Simulation summary

monoclinic LaBiSe₃ (space group P2₁/m); r²SCAN+rVV10; 5d orbital population per La atom (occupied states): 1.8; 4f orbital population per La atom (occupied states): 0.2; occupied La 4f band centre relative to the VBM: -1.42 eV; 6s orbital population per Bi atom (occupied states): 2.0; occupied Bi 6s band centre relative to the VBM: -10.38 eV; 6p orbital population per Bi atom (occupied states): 2.3
monoclinic Lu₂Mo₄O₁₅ (space group P2₁/c); DFT-r2SCAN; electron effective mass at 9° from the normal to the ab plane: 3.1 m0; electron effective mass along the b axis: 4.3 m0; electron effective mass along a direction 9° from [100]: 8.6 m0
Ba2TaAs3 (space group Cmcm), at 600 K; r²SCAN+rVV10 (remark: metallic, and in good metals electrons carry most of the heat; the lattice part leaves out scattering by electrons, so may be too high); phonon thermal conductivity along the a axis: 1.1 W m⁻¹ K⁻¹; κ_L along b: 1.0 W m⁻¹ K⁻¹; lattice thermal conductivity along [001]: 1.6 W m⁻¹ K⁻¹
HfS2 (space group R-3m), P on S's site, in the growth that favours it most; r²SCAN+rVV10 with HSE06 band edges; defect formation energy at the valence band maximum (q = +3): 0.61 eV; defect formation energy at the valence band maximum (q = +2): 1.36 eV; defect formation energy at the valence band maximum (q = 0): 1.91 eV; defect formation energy at the valence band maximum (q = -1): 2.62 eV
monoclinic In₂Te₂Se (space group Cc), Se_In, Wyckoff site 4a, x = 0.05, y = 0.26, z = 0.51; r²SCAN+rVV10 with HSE06 band edges; E(+2/+1) - E_VBM: 0.01 eV; E_CBM - E(+2/+1): 1.68 eV; E(0/-1) - E_VBM: 0.71 eV; E_CBM - E(0/-1): 0.98 eV
monoclinic Na₃BO₃ (space group P2₁/c), p-type transport; r²SCAN+SOC (remark: The holes are so heavy that they may hop rather than move in bands, which the calculation assumes); absolute Seebeck coefficient S(T = 900 K) at doping level N = 1e+18 cm⁻³: 861 μV/K; absolute Seebeck coefficient S(T = 900 K) at doping level N = 1e+19 cm⁻³: 662 μV/K; absolute Seebeck coefficient S(T = 900 K) at doping level N = 1e+20 cm⁻³: 464 μV/K; absolute Seebeck coefficient S(T = 900 K) at doping level N = 1e+21 cm⁻³: 265 μV/K
orthorhombic Sr₂PtP₃ (space group Fmmm); DFT-r2SCAN; imaginary dielectric function ε_2 (interband only) at 3 eV: 11; imaginary dielectric function ε_2 (interband only) at 5 eV: 6.3
monoclinic ScHf₂NbN₄ (space group P2/m); DFT-r2SCAN; ħω_p: 6.11 eV; root-mean-square Fermi velocity: 7.07 ×10⁵ m/s; ρ_0λ product: 9.85 ×10⁻¹⁶ Ω m²; smallest intraband plasma frequency: 4.89 eV; Drude plasma energy (maximum over directions): 7.25 eV; ρλ product along the best axis: 7.58 ×10⁻¹⁶ Ω m²
cubic NbC(100)/cubic CdTe(110) Schottky contact; r²SCAN+rVV10 with HSE06 band edges (remark: this method failed a lab check: a barrier's change between two metals on one substrate); Schottky barrier to the conduction band: 0.31 eV; Schottky barrier to the valence band: 0.98 eV
rhombohedral LiScPb₂O₆ (space group R3), neutral V_Li, periodic cell with 40 atoms; optB88-vdW; total magnetization of the cell: 1 μ_B; maximum site-projected spin moment: 0.188 μ_B
Chevrel-phase PrMo₆S₈; DFT-r2SCAN (remark: metallic, and in good metals electrons carry most of the heat); Pugh ratio (K/G): 1.90; longitudinal elastic wave velocity (v_l): 5.19 km s⁻¹; transverse sound velocity: 2.89 km s⁻¹; mean acoustic wave velocity: 3.21 km s⁻¹; Debye temperature: 361 K; lower limit of lattice thermal conductivity: 0.87 W m⁻¹ K⁻¹
rhombohedral CdCl₂ (space group R-3m); a hybrid's calculation of manganese's light (HSE06 ΔSCF on r²SCAN+U's structure, scaled to measurement); photon energy of Mn(II) emission: 1.886 eV
a-O-Ga (40 at.% Ga, balance O), Oᵢ, mean value for the sites sampled; DFT-HSE06 (remark: this method missed its lab check; a learned potential made the glass; only 1 of 6 sites gave a value); -1 → 0 charge transition level above the valence band top, atoms fixed in the relaxed structure of charge state -1: -0.12 eV; vertical defect level below E_c, charge state -1 to 0: 3.84 eV
monoclinic Cu₂ZrO₄ (space group P2); DFT-r2SCAN; total magnetic moment per atom: 0.0 Bohr magnetons per atom
Mg2HgZn3S6 (space group P3m1); DFT-r2SCAN (remark: without LO-TO splitting); highest optical phonon frequency at Γ: 408 1/cm
CoTi4S8 (space group C2/m); DFT-r2SCAN; total magnetic moment per atom: 0.1 Bohr magnetons per atom
monoclinic C₁₁H₁₂O₅ (space group Cc); DFT-HSE06; computed E_gap: 4.8 eV
monoclinic AlTiSe₃ (space group C2/m); r²SCAN+rVV10; crystallographic density D_x: 4.50 g cm⁻³; decomposition energy ΔE_d (compound minus competing phases): 62 meV atom⁻¹; cohesive energy: 4.48 eV per atom; N(E_F): 0.15 per eV per atom
Sb (space group Pmma); r²SCAN+rVV10; mean Bader effective charge Q_B of Sb: 0.00 e
tetragonal V₅MnRu₂ (space group I4/mmm); r²SCAN+SOC; magnetic anisotropy constant K: -0.089 MJ/m³; magneto-crystalline anisotropy energy E_MCA: -0.0096 meV per magnetic atom
tetragonal NaCe₅S₈ (space group I-4); DFT-r2SCAN; total magnetic moment per atom: 0.2 Bohr magnetons per atom
monoclinic Ba₂NdWO₆ (space group C2/m); r²SCAN+U; magnitude of the W spin magnetic moment with spin-orbit coupling, excluding 4f moments: 0.40 μ_B
MnCo4Sn6 (space group Cm); DFT-r2SCAN; ħω_p: 1.85 eV; root-mean-square Fermi velocity: 2.40 ×10⁵ m/s; ρ_0λ product: 38.8 ×10⁻¹⁶ Ω m²; smallest intraband plasma frequency: 1.23 eV; Drude plasma energy (maximum over directions): 2.13 eV; ρλ product along the best axis: 30.9 ×10⁻¹⁶ Ω m²
monoclinic Y₄PI₅ (space group C2/m); r²SCAN+rVV10; cell volume per atom: 32 Å3/atom
orthorhombic Ta₃B₄ (space group Immm), temp. 600 K; DFT-r2SCAN (remark: metallic, and in good metals electrons carry most of the heat; by r2SCAN, their part is 76 W/(m K) at 300 K; the lattice part leaves out scattering by electrons, so may be too high); phonon thermal conductivity along the a axis: 25 W m⁻¹ K⁻¹; κ_L along b: 20 W m⁻¹ K⁻¹; lattice thermal conductivity along [001]: 16 W m⁻¹ K⁻¹
beta-cristobalite SiO₂ (space group I-42d), ε_[110] = -2%, uniaxial; mBEEF; cell volume per atom: 15 Å3/atom [experiment: unstrained SiO2 (P3221): volume 12.56 Å³/atom (diffraction)]
monoclinic Mg₂Sc₂MoWO₈ (space group C2/m); DFT-HSE06 (remark: not the ground state); frequency of the lowest Γ-point optical mode (negative values denote imaginary frequencies): -213.2 1/cm
orthorhombic Ca₆Ga₂Sb (space group Immm); DFT-r2SCAN; average atomic basin volume of calcium from Bader analysis: 19.0 Å3; average atomic basin volume of gallium from Bader analysis: 46.2 Å3; average atomic basin volume of antimony from Bader analysis: 61.9 Å3
Ba3YRh2O9 (space group P-3m1); DFT-r2SCAN; d ln μ/d ln V of the magnetic moment μ: 0.08; bulk modulus under hydrostatic loading: 152 GPa
trigonal CoHfS₃ (space group P3m1); r²SCAN+rVV10; formation energy: -1.3 eV per atom
orthorhombic MgNi₂P (space group Pnma); DFT-r2SCAN; imaginary dielectric function ε_2 (interband only) at 3 eV: 11; imaginary dielectric function ε_2 (interband only) at 5 eV: 6.6
trigonal Zr(HPO₃)₂ (space group P-3m1); r²SCAN+rVV10; H NQCC (absolute value): 0.120 MHz; highest zero-field quadrupole resonance frequency of the H nuclei: 0.090 MHz; electric field gradient V_zz at P: -3.05 ×10²¹ V/m²; P quadrupolar asymmetry parameter η_Q: 0.00; electric field gradient V_zz at O: 8.70 ×10²¹ V/m²; O quadrupolar asymmetry parameter η_Q: 0.07